Computed values

Task: estimate the r2SCAN+rVV10 with HSE06 band edges result for P42/mnm Bi2MgO6(110) on F-43m BAs(110).
Answer: valence-band edge of the film above that of the substrate -1.56 eV and conduction-band edge of the film above that of the substrate -2.25 eV

Q: What does DFT (r2SCAN) give for CuGeAsSe [No. 160]?
A: The elastic compliance sum S<sub>11</sub> + S<sub>12</sub> at 0 K is 7.12 1/TPa, the elastic compliance constant s<sub>13</sub> at T = 0 K is -2.01 1/TPa and the elastic compliance constant s<sub>33</sub> at T = 0 K is 8.34 1/TPa.

Q: What does r2SCAN+rVV10 give for La<sub>6</sub>BiSb<sub>5</sub> [No. 12]?
A: The elastic constant C<sub>44</sub> is 48.0 GPa, the elastic constant C<sub>55</sub> is 47.8 GPa, the elastic constant C<sub>66</sub> is 34.3 GPa, the elastic constant C<sub>15</sub> is -19.0 GPa, the elastic constant C<sub>25</sub> is 19.0 GPa and the elastic constant C<sub>35</sub> is 0.0 GPa.

Q: What does hybrid DFT (HSE06) give for AgC3N2H6S [P-1]?
A: The calculated minimum direct energy gap is 4.72 eV and the calculated SOC-corrected band gap is 4.39 eV.

Task: estimate the DFT (r2SCAN) result for Ti<sub>2</sub>Pt<sub>2</sub>AlSb [No. 122] (at 300 K).
Answer: upper cut-off frequency enclosing 50% of the integrated spectral thermal conductivity κ(ω) for 100 nm grains 67 cm⁻¹ and upper cut-off frequency enclosing 90% of the integrated spectral thermal conductivity κ(ω) for 100 nm grains 131 cm⁻¹

Q: What does r2SCAN, for the best-conducting or the mean polarisation give for V5Ge [Cmmm] (remark: above a zero of ε1 at 0.80 eV that is too damped to count)?
A: The energy of the first plasmon for the polarisation of highest conductivity or averaged over polarisations is 20.35 eV.

Task: estimate the DFT (r2SCAN) result for Y<sub>2</sub>ZnC [No. 194].
Answer: atomic volume 21.0 Å³/atom

Task: estimate the PBEsol+D3(BJ) result for Ga4Se3S [Cm].
Answer: electron effective mass m* 0.14 m₀

Q: What does r2SCAN+rVV10 shifted to the HSE06 gap give for TlBr [Cmcm]?
A: The long-wavelength refractive index is 2.34, the high-frequency relative permittivity is 5.49, the RI at 589 nm is 2.51, the long-wavelength Δn is 0.117, the Δn at 589 nm is 0.161 and the optical absorption edge at 1 μm⁻¹ (direct transitions only) is 2.76 eV.
In the lab, TlBr (Pm-3m) shows a refractive index of 2.35 (at 750 nm) and an electronic permittivity of 5.34 (290 K).

Task: estimate the r2SCAN+rVV10 result for La2Br5 [P21/m].
Answer: electron density-of-states effective mass 3.5 m₀, conduction band effective density of states N<sub>c</sub> at 300 K 1.6e+20 cm⁻³, energy of the next same-spin conduction band above the lowest conduction band 0.01 eV, hole effective mass m<sub>p</sub>* 13 m₀, valence-band density-of-states effective mass 10 m₀ and VB effective density of states at 300 K 8e+20 cm⁻³

Task: estimate the DFT (r2SCAN) result for MgZr<sub>3</sub>PdPt<sub>2</sub>Al<sub>2</sub> [No. 38].
Answer: elastic constant C<sub>44</sub> 58.9 GPa, elastic constant C<sub>55</sub> 79.6 GPa and elastic constant C<sub>66</sub> 84.9 GPa

Q: What does r2SCAN+rVV10 give for Ti3Se2S4 [P3m1]?
A: The modulus of rigidity is 28 GPa and the elastic modulus is 67 GPa.

Q: What does r2SCAN+rVV10 with HSE06 band edges give for N on Te's site in CsHoCdTe3 [Cmcm] (site 8f at 0 0.38 0.54, in the growth that favours it most)?
A: The defect formation energy E^f for a mid-gap Fermi level is 1.80 eV.

Task: estimate the AMSET (on r2SCAN's bands) result for magnesia (wavelength: 355, thickness: 2000, diameter: 80, bias: 5, gap: G0W0, bands: semilocal).
Answer: photodiode electron mobility μ<sub>n</sub> 234.4 cm2/V·s and μ<sub>p</sub> in the photodiode 15.4 cm2/V·s

Task: estimate the DFT (PBEsol) result for KMg<sub>4</sub>Sb<sub>3</sub> [No. 123] (at 2 GPa).
Answer: lowest zone-center optical phonon frequency (negative if imaginary) 58.72 cm⁻¹

Task: estimate the r2SCAN+U result for Li<sub>3</sub>Ni<sub>3</sub>O<sub>3</sub>F<sub>5</sub> [No. 8].
Answer: distance to the convex hull 97 meV/atom and theoretical density 4.04 g/cc